Computed values

According to PET-OMat-S+D3(BJ) (machine-learned potential), BAlN₂ (space group R3m) has a directionally averaged lattice thermal conductivity κ_L at 300 K of 32.64 W/mK, a lattice thermal conductivity perpendicular to the c axis at 300 K of 26.79 W/mK, a phonon thermal conductivity along the c-axis at 300 K of 44.35 W/mK and a mean κ_lat of the monoisotopic crystal at T = 300 K of 33.02 W/mK. At the PET-OMAD-S (machine-learned potential) level, K₄ZnP₂ (space group R3̄m) shows a directionally averaged lattice thermal conductivity κ_L at 300 K of 1.027 W/mK, a lattice thermal conductivity perpendicular to the c axis at 300 K of 1.062 W/mK, a phonon thermal conductivity along the c-axis at 300 K of 0.956 W/mK and a mean κ_lat of the monoisotopic crystal at T = 300 K of 1.030 W/mK. At the PET-OMat-S (machine-learned potential) level, zinc-blende beryllium selenide (space group F4̄3m) (pressure: 12 GPa) shows a directionally averaged lattice thermal conductivity κ_L at 300 K of 139.6 W/mK and a mean κ_lat of the monoisotopic crystal at T = 300 K of 255.7 W/mK. According to PET-OMat-S (machine-learned potential), half-Heusler ScNiSb (pressure: 10 GPa) has a directionally averaged lattice thermal conductivity κ_L at 300 K of 21.09 W/mK and a mean κ_lat of the monoisotopic crystal at T = 300 K of 21.97 W/mK. When ScNiSb (F-43m) at ambient pressure is measured, the thermal conductivity is 8.1 W/(m K) (295 K, measured total). At the PET-OMat-S (machine-learned potential) level, TiSi2C3 (space group P3m1) (-1.5% biaxial strain in the (0001) plane) shows a directionally averaged lattice thermal conductivity κ_L at 300 K of 103.5 W/mK, a lattice thermal conductivity perpendicular to the c axis at 300 K of 131.8 W/mK, a phonon thermal conductivity along the c-axis at 300 K of 47.03 W/mK and a mean κ_lat of the monoisotopic crystal at T = 300 K of 115.3 W/mK. According to PET-MAD-S 1.6 (machine-learned potential), Ga₂BAs₃ (space group I4̄m2) has a directionally averaged lattice thermal conductivity κ_L at 300 K of 35.86 W/mK, a lattice thermal conductivity perpendicular to the c axis at 300 K of 40.30 W/mK and a mean κ_lat of the monoisotopic crystal at T = 300 K of 37.37 W/mK. According to PET-MAD-S 1.6 (machine-learned potential), NaTlO₂ (space group R3̄m) ((0001)-plane biaxial strain: -1%) has a directionally averaged lattice thermal conductivity κ_L at 300 K of 6.174 W/mK, a lattice thermal conductivity perpendicular to the c axis at 300 K of 7.141 W/mK, a phonon thermal conductivity along the c-axis at 300 K of 4.240 W/mK and a mean κ_lat of the monoisotopic crystal at T = 300 K of 6.182 W/mK. According to PET-OMat-S (machine-learned potential), beta-cristobalite silica (space group I4̄2d) has a directionally averaged lattice thermal conductivity κ_L at 300 K of 12.96 W/mK, a lattice thermal conductivity perpendicular to the c axis at 300 K of 13.53 W/mK, a phonon thermal conductivity along the c-axis at 300 K of 11.83 W/mK and a mean κ_lat of the monoisotopic crystal at T = 300 K of 12.99 W/mK. Measurements on SiO2 (amorphous, vitreous silica) find a thermal conductivity of 1.4 W/(m K) (298 K). Measurements on SiO2 (hexagonal) find a thermal conductivity of 6.8 W/(m K) (in the basal plane, 298 K) and a thermal conductivity of 13 W/(m K) (along c, 298 K). According to PET-MAD-S 1.6 (machine-learned potential), zinc-blende ZnSe ((001)-plane biaxial strain: -0.75%) has a directionally averaged lattice thermal conductivity κ_L at 300 K of 22.01 W/mK, a lattice thermal conductivity perpendicular to the c axis at 300 K of 21.64 W/mK, a phonon thermal conductivity along the c-axis at 300 K of 22.75 W/mK and a mean κ_lat of the monoisotopic crystal at T = 300 K of 23.41 W/mK. Experimentally, unstrained ZnSe (F-43m) has a thermal conductivity of 0.19 W/(cm K), or 19 W/(m K) (298 K) and a thermal conductivity of 0.19 W/(cm K) (300 K, lattice part). According to PET-OMat-S (machine-learned potential), wurtzite cadmium sulfide has a directionally averaged lattice thermal conductivity κ_L at 300 K of 14.99 W/mK, a lattice thermal conductivity perpendicular to the c axis at 300 K of 14.50 W/mK, a phonon thermal conductivity along the c-axis at 300 K of 15.97 W/mK and a mean κ_lat of the monoisotopic crystal at T = 300 K of 15.71 W/mK. As measured, it has a thermal conductivity of 15.9 W/(m K) (hexagonal, single crystal, 298 K), a thermal conductivity of 14 W/(m K) (greenockite, in the basal plane) and a thermal conductivity of 20 W/(m K) (along c, 300 K). According to PBEsol, half-Heusler LiCdP (space group F-43m) (remark: doubtful) has a directionally averaged lattice thermal conductivity κ_L at 300 K of 6.827 W/mK and a mean κ_lat of the monoisotopic crystal at T = 300 K of 7.111 W/mK. According to PET-MAD-S 1.6 (machine-learned potential), Mg3Sb2 (space group P-3m1) has a directionally averaged lattice thermal conductivity κ_L at 300 K of 1.341 W/mK, a lattice thermal conductivity perpendicular to the c axis at 300 K of 1.297 W/mK, a phonon thermal conductivity along the c-axis at 300 K of 1.428 W/mK and a mean κ_lat of the monoisotopic crystal at T = 300 K of 1.353 W/mK. Experiment gives it a thermal conductivity of 2.08 W/(m K) (295 K), a thermal conductivity of 1.55 W/(m K) (single crystal, in the basal plane, steady state below 300 K) and a thermal conductivity of 1.4 W/(m K) (300 K, lattice part, undoped p-type, approximate). At the PET-OMAD-S (machine-learned potential) level, w-boron nitride (shear strain of +0.75% between the [112̄0] and [0001] directions) shows a directionally averaged lattice thermal conductivity κ_L at 300 K of 665.0 W/mK, a lattice thermal conductivity perpendicular to the c axis at 300 K of 682.8 W/mK, a phonon thermal conductivity along the c-axis at 300 K of 629.5 W/mK and a mean κ_lat of the monoisotopic crystal at T = 300 K of 1153 W/mK. Experiment gives unstrained BN (P63/mmc) a thermal conductivity of 390 W/(m K) (polycrystal, in the basal plane, 295 K, steady state) and a thermal conductivity of 3.3 W/(m K) (along c, 295 K, thermoreflectance). Experiment gives unstrained BN (cubic, F-43m) a thermal conductivity of 6 W/(cm K), or 600 W/(m K) (300 K). At the PBEsol level, zinc-blende cadmium telluride (space group F4̄3m) (pressure: 2 GPa) shows a directionally averaged lattice thermal conductivity κ_L at 300 K of 4.529 W/mK and a mean κ_lat of the monoisotopic crystal at T = 300 K of 4.627 W/mK. Experimentally, CdTe (F-43m) at ambient pressure has a thermal conductivity of 0.06 W/(cm K), or 6 W/(m K) (298 K, approximate value). At the PBEsol level, LiF (space group Fm-3m) (remark: doubtful) shows a directionally averaged lattice thermal conductivity κ_L at 300 K of 14.37 W/mK and a mean κ_lat of the monoisotopic crystal at T = 300 K of 14.46 W/mK. Measurements on LiF (Fm-3m) find a thermal conductivity of 0.113 W/(cm K) (single crystal, at 273 or 293 K). According to PET-OMAD-S (machine-learned potential), epsilon-FeSi (space group P213) (at 4.5 GPa) has a directionally averaged lattice thermal conductivity κ_L at 300 K of 17.57 W/mK and a mean κ_lat of the monoisotopic crystal at T = 300 K of 17.82 W/mK. Experiment gives FeSi (P213) at ambient pressure a thermal conductivity of 10.1 W/(m K) (293 K). According to PET-OMat-S (machine-learned potential), B₂PSb (space group P4̄m2) (pressure: 4 GPa) has a directionally averaged lattice thermal conductivity κ_L at 300 K of 215.9 W/mK, a lattice thermal conductivity perpendicular to the c axis at 300 K of 240.4 W/mK, a phonon thermal conductivity along the c-axis at 300 K of 166.9 W/mK and a mean κ_lat of the monoisotopic crystal at T = 300 K of 279.5 W/mK. At the PET-OMat-S (machine-learned potential) level, cubic barium fluoride ((111)-plane biaxial strain: -3%) shows a directionally averaged lattice thermal conductivity κ_L at 300 K of 6.617 W/mK, a lattice thermal conductivity perpendicular to the c axis at 300 K of 7.026 W/mK, a phonon thermal conductivity along the c-axis at 300 K of 5.800 W/mK and a mean κ_lat of the monoisotopic crystal at T = 300 K of 6.634 W/mK. As measured, unstrained BaF2 (Fm-3m) has a thermal conductivity of 11.7 W/(m K). As measured, unstrained BaF2 (cubic, Fm-3m) has a thermal conductivity of 11.7 W/(m K) (286 K). According to PET-OMat-S (machine-learned potential), KLiS (space group P4/nmm) has a directionally averaged lattice thermal conductivity κ_L at 300 K of 2.571 W/mK, a lattice thermal conductivity perpendicular to the c axis at 300 K of 2.951 W/mK, a phonon thermal conductivity along the c-axis at 300 K of 1.812 W/mK and a mean κ_lat of the monoisotopic crystal at T = 300 K of 2.598 W/mK. At the PET-MAD-S 1.6 (machine-learned potential) level, ordered Ga₀.₅Al₀.₅N (space group R3m) (pressure: 4.5 GPa) shows a directionally averaged lattice thermal conductivity κ_L at 300 K of 172.8 W/mK, a lattice thermal conductivity perpendicular to the c axis at 300 K of 191.4 W/mK, a phonon thermal conductivity along the c-axis at 300 K of 135.4 W/mK and a mean κ_lat of the monoisotopic crystal at T = 300 K of 189.8 W/mK. At the PET-OMat-S (machine-learned potential) level, zinc-blende aluminum arsenide (space group F4̄3m) (uniaxial strain ε = -2% along [111]) shows a directionally averaged lattice thermal conductivity κ_L at 300 K of 73.24 W/mK, a lattice thermal conductivity perpendicular to the c axis at 300 K of 73.54 W/mK, a phonon thermal conductivity along the c-axis at 300 K of 72.64 W/mK and a mean κ_lat of the monoisotopic crystal at T = 300 K of 73.24 W/mK. In experiments on unstrained AlAs (F-43m), the thermal conductivity is 0.8 W/(cm K) (300 K) and the thermal conductivity is 91 W/(m K) (300 K, handbook value). In experiments on unstrained AlAs (sphalerite, F-43m), the thermal conductivity is 84 W/(m K) (300 K). At the PET-MAD-S 1.6 (machine-learned potential) level, zinc-blende beryllium sulfide (uniaxial strain ε = +1.6% along [111]) shows a directionally averaged lattice thermal conductivity κ_L at 300 K of 144.3 W/mK, a lattice thermal conductivity perpendicular to the c axis at 300 K of 146.6 W/mK, a phonon thermal conductivity along the c-axis at 300 K of 139.9 W/mK and a mean κ_lat of the monoisotopic crystal at T = 300 K of 155.2 W/mK. At the PET-OMAD-S (machine-learned potential) level, MgO (space group Fm-3m) shows a directionally averaged lattice thermal conductivity κ_L at 300 K of 45.84 W/mK and a mean κ_lat of the monoisotopic crystal at T = 300 K of 52.88 W/mK. In the lab, it shows a thermal conductivity of 40 W/(m K) (ceramic, 293 K, dense). According to PET-MAD-S 1.6+D3(BJ) (machine-learned potential), zinc-blende AlP (space group F-43m) (+0.75% shear strain between [001] and [110]) has a directionally averaged lattice thermal conductivity κ_L at 300 K of 123.1 W/mK and a mean κ_lat of the monoisotopic crystal at T = 300 K of 123.1 W/mK. Measurements on unstrained AlP (zincblende, F-43m) find a thermal conductivity of 0.9 W/(cm K).